DFT results

Calculations on Rb2BiMoO4(PO4) in Ibca with r2SCAN yield a CV,m at 50 K of 86 J/(mol K), a CV,m at 100 K of 147 J/(mol K), a CV,m at 200 K of 209 J/(mol K), a CV,m at 298 K of 244 J/(mol K), a CV,m at 600 K of 294 J/(mol K) and a CV,m at 1000 K of 312 J/(mol K). With r2SCAN+rVV10, we obtain for Cd1 Cu2 S1 Sn1 Te3 in Cm a CV,m at 50 K of 87.2 J/(mol K), a CV,m at 100 K of 146.4 J/(mol K), a CV,m at 200 K of 182.4 J/(mol K), a CV,m at 298 K of 191.2 J/(mol K), a CV,m at 600 K of 197.6 J/(mol K) and a CV,m at 1000 K of 198.4 J/(mol K). Calculations on Ga2AlCrO6 (gallium aluminum chromium oxide) in R3 with r2SCAN+U yield a CV,m at 50 K of 11 J/(mol K), a CV,m at 100 K of 48 J/(mol K), a CV,m at 200 K of 127 J/(mol K), a CV,m at 298 K of 175 J/(mol K), a CV,m at 600 K of 226 J/(mol K) and a CV,m at 1000 K of 241 J/(mol K). Calculations on AgGaS2 (silver gallium sulfide) in Pna21 with r2SCAN yield a CV,m at 50 K of 32.0 J/(mol K), a CV,m at 100 K of 56.4 J/(mol K), a CV,m at 200 K of 82.0 J/(mol K), a CV,m at 298 K of 90.8 J/(mol K), a CV,m at 600 K of 97.2 J/(mol K) and a CV,m at 1000 K of 98.8 J/(mol K). Measurements on AgGaS2 (I-42d) find a heat capacity of 97.6 J/(mol K) (292 K). With r2SCAN, we obtain for Ba1 O5 Se2 in P21/c a CV,m at 50 K of 48.0 J/(mol K), a CV,m at 100 K of 89.6 J/(mol K), a CV,m at 200 K of 133.6 J/(mol K), a CV,m at 298 K of 157.6 J/(mol K), a CV,m at 600 K of 184.8 J/(mol K) and a CV,m at 1000 K of 193.6 J/(mol K). With r2SCAN, we obtain for MgBeSi2P4 in I-4 a CV,m at 50 K of 18.4 J/(mol K), a CV,m at 100 K of 59.2 J/(mol K), a CV,m at 200 K of 126.4 J/(mol K), a CV,m at 298 K of 158.4 J/(mol K), a CV,m at 600 K of 188.0 J/(mol K) and a CV,m at 1000 K of 195.2 J/(mol K). Calculations on S7 Sb2 Ta2 in Imm2 with r2SCAN+rVV10 yield a CV,m at 50 K of 64 J/(mol K), a CV,m at 100 K of 138 J/(mol K), a CV,m at 200 K of 218 J/(mol K), a CV,m at 298 K of 246 J/(mol K), a CV,m at 600 K of 267 J/(mol K) and a CV,m at 1000 K of 272 J/(mol K). Calculations on yellow-phase CsPbI3 with r2SCAN+rVV10 yield a CV,m at 50 K of 96.0 J/(mol K), a CV,m at 100 K of 116.0 J/(mol K), a CV,m at 200 K of 122.5 J/(mol K), a CV,m at 298 K of 123.5 J/(mol K), a CV,m at 600 K of 124.5 J/(mol K) and a CV,m at 1000 K of 124.5 J/(mol K). As measured, CsPbI3 (Pnma) has a heat capacity of 128.6 J/(mol K) (delta (room-temperature polymorph), powder, 298.15 K, thermal relaxation calorimetry). Calculations on LiMnAsO4 in Pnma with r2SCAN+U yield a CV,m at 50 K of 19.6 J/(mol K), a CV,m at 100 K of 58.1 J/(mol K), a CV,m at 200 K of 106.4 J/(mol K), a CV,m at 298 K of 131.6 J/(mol K), a CV,m at 600 K of 160.3 J/(mol K) and a CV,m at 1000 K of 168.7 J/(mol K). With r2SCAN+U, we obtain for Rb2LiVCl6 (rubidium lithium vanadium chloride) in C2/m a CV,m at 50 K of 100 J/(mol K), a CV,m at 100 K of 170 J/(mol K), a CV,m at 200 K of 221 J/(mol K), a CV,m at 298 K of 236 J/(mol K), a CV,m at 600 K of 246 J/(mol K) and a CV,m at 1000 K of 248 J/(mol K). Calculations on Ba2 Bi2 O2 Se3 in C2/m with r2SCAN+rVV10 yield a CV,m at 50 K of 98.1 J/(mol K), a CV,m at 100 K of 156.6 J/(mol K), a CV,m at 200 K of 196.2 J/(mol K), a CV,m at 298 K of 209.7 J/(mol K), a CV,m at 600 K of 220.5 J/(mol K) and a CV,m at 1000 K of 223.2 J/(mol K). Calculations on Ba2SrRuO6 (barium strontium ruthenium oxide) in I4/m with r2SCAN yield a CV,m at 50 K of 60 J/(mol K), a CV,m at 100 K of 116 J/(mol K), a CV,m at 200 K of 179 J/(mol K), a CV,m at 298 K of 210 J/(mol K), a CV,m at 600 K of 238 J/(mol K) and a CV,m at 1000 K of 245 J/(mol K). Calculations on BaYCuS3 (barium yttrium copper sulfide) in Cmcm with r2SCAN yield a CV,m at 50 K of 44.4 J/(mol K), a CV,m at 100 K of 91.8 J/(mol K), a CV,m at 200 K of 129.0 J/(mol K), a CV,m at 298 K of 139.8 J/(mol K), a CV,m at 600 K of 147.0 J/(mol K) and a CV,m at 1000 K of 148.8 J/(mol K). With r2SCAN+rVV10, we obtain for Br1 Cl1 Cs1 H1 in Ima2 a CV,m at 50 K of 50.4 J/(mol K), a CV,m at 100 K of 65.2 J/(mol K), a CV,m at 200 K of 74.8 J/(mol K), a CV,m at 298 K of 80.8 J/(mol K), a CV,m at 600 K of 91.6 J/(mol K) and a CV,m at 1000 K of 96.0 J/(mol K). Calculations on EuSnTeO6 in P312 with r2SCAN yield a CV,m at 50 K of 34.2 J/(mol K), a CV,m at 100 K of 75.6 J/(mol K), a CV,m at 200 K of 139.5 J/(mol K), a CV,m at 298 K of 174.6 J/(mol K), a CV,m at 600 K of 209.7 J/(mol K) and a CV,m at 1000 K of 218.7 J/(mol K). With r2SCAN, we obtain for BaIrO3 (barium iridium oxide) in C2/c a CV,m at 50 K of 27.0 J/(mol K), a CV,m at 100 K of 55.5 J/(mol K), a CV,m at 200 K of 88.5 J/(mol K), a CV,m at 298 K of 104.0 J/(mol K), a CV,m at 600 K of 118.5 J/(mol K) and a CV,m at 1000 K of 122.5 J/(mol K).